Computed values

| compound | symmetry | system | functional | remark | result | experimental value |
|---|---|---|---|---|---|---|
| LaN2Ti | Pmmn, #59 | - | DFT-r2SCAN | - | D(EF) 0.39 per eV per atom | - |
| Bi2O21S6 | P-1, #2 | Li_i center, growth conditions giving the lowest defect formation energy | r2SCAN with HSE06 band edges | further charges may be stable | defect formation energy of the +1 charge state for EF at the valence band edge -2.21 eV | - |
| wurtzite AlN | P63mc | Sc on Al's site | DFT-r2SCAN | at or just beyond a band edge in HSE06 | E(0/-1) - E_VBM 5.12 eV | - |
| zinc-blende ScN | F-43m | - | DFT-PBEsol | - | V/N 14.2 A^3/atom | ScN (Fm-3m): volume 10.94 Å³/atom (diffraction) |
| cubic GaP(100) on TiO2(112) (I41/amd) | - | - | r2SCAN+rVV10 with HSE06 band edges | - | band offset VBM(GaP) − VBM(TiO2) 2.57 eV; band offset CBM(GaP) − CBM(TiO2) 1.19 eV | - |
| Fe9YZr2 | R-3m, #166 | - | DFT-r2SCAN | - | D(EF) 0.49 per eV per atom | - |
| D024 Pt3Zr | P63/mmc, #194 | - | r2SCAN+rVV10 | - | E_f -1.12 eV atom⁻¹ | formation enthalpy -552 kJ/mol (298 K) |
| Ca2F5HOSr | R-3m, #166 | - | DFT-r2SCAN | - | E_f -3.67 eV atom⁻¹ | - |
| MoO3 | P63/m, #176 | Vac_O center, Wyck. 6h, x/a = 0.01, y/b = 0.28, z/c = 0.25 | DD-RSH-CAM | - | E(+2/+1) - E_VBM 2.97 eV; E_CBM - E(+2/+1) 3.06 eV; E(+1/0) - E_VBM 4.69 eV; E_CBM - E(+1/0) 1.34 eV | - |
| BrClLiRb | Cmcm, #63 | - | r2SCAN+rVV10 | - | Vzz(Cl) 2.99 ×10²¹ V/m²; η of the EFG at Cl 0.09; magnitude of the Cl quadrupole coupling constant 5.91 MHz; max. NQR freq. (Cl) 2.96 MHz | - |
| rhombohedral TlBiTe2(0001) on rhombohedral KSmS2(10-14) | - | - | r2SCAN+rVV10 with HSE06 band edges | 4f levels left out | band offset CBM(TlBiTe2) − CBM(KSmS2) -1.58 eV | - |
| ordered Sn2.5Ge0.5C2 | Imm2, #44 | - | PET-MAD-S 1.6 (machine-learned potential) | - | E_f 0.76 eV atom⁻¹ | - |